According to r2SCAN+rVV10, Cu3SiTe4 (space group I-42m) has an elastic shear modulus of 22.0 GPa, a Young's modulus of 59.1 GPa, a Poisson ratio of 0.35, a calculated density of 5.99 g/cm3, an inverse volume compressibility of 63.7 GPa and a Ranganathan–Ostoja-Starzewski anisotropy index of 0.89.
Experiment gives Rh3Pb2Se2 (R-3m) a density of 10.63 g/cm³ (directly measured, not X-ray). According to r²SCAN, Rh3Pb2Se2 (space group R-3m) has an elastic shear modulus of 42.9 GPa, a Young's modulus of 111 GPa, a Poisson ratio of 0.29, a calculated density of 10.4 g/cm3, an inverse volume compressibility of 88.1 GPa and a Ranganathan–Ostoja-Starzewski anisotropy index of 0.13.
According to GGA-PBEsol, Ti3IrN (space group Cmcm) has an elastic shear modulus of 109 GPa and a Young's modulus of 280 GPa.
In experiments on BrH3Li4O3 (phase not stated), the density is 1.85 g/cm³ (solid close to peritectic temperature (289 C)). According to r²SCAN, BrH3Li4O3 (space group P21/m) has an elastic shear modulus of 10.6 GPa, a Young's modulus of 27.4 GPa, a Poisson ratio of 0.30, a calculated density of 2.00 g/cm3, an inverse volume compressibility of 21.2 GPa and a Ranganathan–Ostoja-Starzewski anisotropy index of 0.75.
At the r²SCAN level, Sr3NF3 (space group Pm-3m) shows an elastic shear modulus of 42.0 GPa, a Young's modulus of 104 GPa, a Poisson ratio of 0.23, a calculated density of 4.07 g/cm3, an inverse volume compressibility of 64.7 GPa and a Ranganathan–Ostoja-Starzewski anisotropy index of 0.36.
According to r2SCAN+rVV10, RuC4O4F6 (space group P-1) has an elastic shear modulus of 8.3 GPa, a Young's modulus of 20.9 GPa, a Poisson ratio of 0.27, a calculated density of 2.98 g/cm3, an inverse volume compressibility of 13.4 GPa and a Ranganathan–Ostoja-Starzewski anisotropy index of 4.8.
At the r²SCAN level, La2LiO6V (space group P-1) shows an elastic shear modulus of 44.2 GPa, a Young's modulus of 116 GPa, a Poisson ratio of 0.31, a calculated density of 5.13 g/cm3, an inverse volume compressibility of 102 GPa and a Ranganathan–Ostoja-Starzewski anisotropy index of 0.55.
At the r²SCAN level, murdochite-type Mg6MnO8 shows an elastic shear modulus of 114 GPa and a Young's modulus of 274 GPa.
According to r2SCAN+rVV10, C4H6O6Zn (space group P21/c) has an elastic shear modulus of 23.4 GPa, a Young's modulus of 59.3 GPa, a Poisson ratio of 0.27, a calculated density of 2.42 g/cm3, an inverse volume compressibility of 31.5 GPa and a Ranganathan–Ostoja-Starzewski anisotropy index of 4.1.
According to r²SCAN, YSc2RhAl3Si2 (space group Amm2) has an elastic shear modulus of 83.9 GPa, a Young's modulus of 202 GPa, a Poisson ratio of 0.20, a calculated density of 4.36 g/cm3, an inverse volume compressibility of 113 GPa and a Ranganathan–Ostoja-Starzewski anisotropy index of 0.20.
According to r²SCAN, MnMoSb (space group F-43m) has an elastic shear modulus of 62.0 GPa, a Young's modulus of 164 GPa, a Poisson ratio of 0.32, a calculated density of 8.92 g/cm3 and an inverse volume compressibility of 154 GPa.
At the r2SCAN+rVV10 level, AgLaSSrTe2 (space group Cmcm) shows an elastic shear modulus of 26.3 GPa, a Young's modulus of 66.4 GPa, a Poisson ratio of 0.26, a calculated density of 5.88 g/cm3, an inverse volume compressibility of 46.6 GPa and a Ranganathan–Ostoja-Starzewski anisotropy index of 0.10.
According to r²SCAN, CaHg3 (space group P63/mmc) has an elastic shear modulus of 9 GPa and a Young's modulus of 26 GPa.
According to r²SCAN, Ni7Si (space group Fm-3m) has an elastic shear modulus of 105 GPa, a Young's modulus of 272 GPa, a Poisson ratio of 0.30, a calculated density of 8.68 g/cm3, an inverse volume compressibility of 224 GPa and a Ranganathan–Ostoja-Starzewski anisotropy index of 0.67.
At the r²SCAN level, EuNiSi2 (space group Cmcm) shows an elastic shear modulus of 67.4 GPa, a Young's modulus of 166 GPa, a Poisson ratio of 0.23, a calculated density of 6.47 g/cm3, an inverse volume compressibility of 103 GPa and a Ranganathan–Ostoja-Starzewski anisotropy index of 0.23.
According to r2SCAN+rVV10, Se4TaTi (space group P2/m) has an elastic shear modulus of 29.1 GPa, a Young's modulus of 70.6 GPa, a Poisson ratio of 0.21, a calculated density of 6.81 g/cm3, an inverse volume compressibility of 34.1 GPa and a Ranganathan–Ostoja-Starzewski anisotropy index of 3.1.
At the r²SCAN level, Ce2HLiO3 (space group Immm) shows an elastic shear modulus of 75.5 GPa, a Young's modulus of 190 GPa, a Poisson ratio of 0.26, a calculated density of 6.70 g/cm3 and an inverse volume compressibility of 130 GPa.
According to r²SCAN, Cu3Sr (space group R-3m) has an elastic shear modulus of 27.8 GPa, a Young's modulus of 72.6 GPa, a Poisson ratio of 0.31, a calculated density of 5.85 g/cm3, an inverse volume compressibility of 59.9 GPa and a Ranganathan–Ostoja-Starzewski anisotropy index of 2.5.
According to r2SCAN+U, O12ScSr4V3 (space group I4/mmm) has an elastic shear modulus of 109 GPa, a Young's modulus of 272 GPa, a Poisson ratio of 0.24, a calculated density of 5.19 g/cm3, an inverse volume compressibility of 177 GPa and a Ranganathan–Ostoja-Starzewski anisotropy index of 0.01.
According to r²SCAN, AgCr2O8Sc (space group I-4m2) has an elastic shear modulus of 31.8 GPa, a Young's modulus of 87.1 GPa, a Poisson ratio of 0.37, a calculated density of 4.32 g/cm3, an inverse volume compressibility of 109 GPa and a Ranganathan–Ostoja-Starzewski anisotropy index of 2.0.
According to r²SCAN, Ba5Ir2O10 (space group C2221) has an elastic shear modulus of 32 GPa and a Young's modulus of 82 GPa.
At the GGA-PBEsol level, LaNa3O12Ta4 (space group Im-3) shows an elastic shear modulus of 95 GPa and a Young's modulus of 235 GPa.
At the r2SCAN+rVV10 level, TlGaO2 (space group C2) shows an elastic shear modulus of 20.9 GPa and a Young's modulus of 57.3 GPa.
At the r²SCAN level, IrPd (space group Pmmn) shows an elastic shear modulus of 119 GPa, a Young's modulus of 311 GPa, a Poisson ratio of 0.31, a calculated density of 17.1 g/cm3, an inverse volume compressibility of 265 GPa and a Ranganathan–Ostoja-Starzewski anisotropy index of 0.47.
According to r²SCAN, In2Mg6Zn (space group P-62m) has an elastic shear modulus of 17.6 GPa, a Young's modulus of 46.9 GPa, a Poisson ratio of 0.34, a calculated density of 3.80 g/cm3, an inverse volume compressibility of 46.5 GPa and a Ranganathan–Ostoja-Starzewski anisotropy index of 0.36.
At the r²SCAN level, GeLaRu (space group P4/nmm) shows an elastic shear modulus of 37 GPa and a Young's modulus of 94 GPa.
At the r²SCAN level, Fe2MnGe (space group Fm-3m) shows an elastic shear modulus of 62.4 GPa, a Young's modulus of 162 GPa, a Poisson ratio of 0.30, a calculated density of 8.18 g/cm3, an inverse volume compressibility of 134 GPa and a Ranganathan–Ostoja-Starzewski anisotropy index of 4.0.
In the lab, MgS (Fm-3m) shows a bulk modulus of 78.9 GPa (powder, high-pressure equation of state). In the lab, MgS (cubic, Fm-3m) shows a density of 2.68 g/cm³ (298 K). According to r²SCAN, zinc blende magnesium sulfide has an elastic shear modulus of 21.2 GPa, a Young's modulus of 56.9 GPa, a Poisson ratio of 0.34, a calculated density of 2.06 g/cm3, an inverse volume compressibility of 59.8 GPa and a Ranganathan–Ostoja-Starzewski anisotropy index of 1.4.
According to r²SCAN, CrRh2Si (space group I4/mmm) has an elastic shear modulus of 94.4 GPa, a Young's modulus of 249 GPa, a Poisson ratio of 0.32, a calculated density of 9.10 g/cm3, an inverse volume compressibility of 232 GPa and a Ranganathan–Ostoja-Starzewski anisotropy index of 1.6.
At the r²SCAN level, KAs4O6(N3) (space group P6/mmm) shows an elastic shear modulus of 15.4 GPa, a Young's modulus of 41.0 GPa, a Poisson ratio of 0.33, a calculated density of 3.49 g/cm3, an inverse volume compressibility of 25.6 GPa and a Ranganathan–Ostoja-Starzewski anisotropy index of 35.
According to r²SCAN, AlIrLa (space group Pnma) has an elastic shear modulus of 42.1 GPa, a Young's modulus of 110 GPa, a Poisson ratio of 0.31, a calculated density of 9.46 g/cm3, an inverse volume compressibility of 93.8 GPa and a Ranganathan–Ostoja-Starzewski anisotropy index of 0.30.
According to r²SCAN, full-Heusler Fe2MnSi has an elastic shear modulus of 138 GPa, a Young's modulus of 344 GPa, a Poisson ratio of 0.24, a calculated density of 7.49 g/cm3, an inverse volume compressibility of 223 GPa and a Ranganathan–Ostoja-Starzewski anisotropy index of 0.74.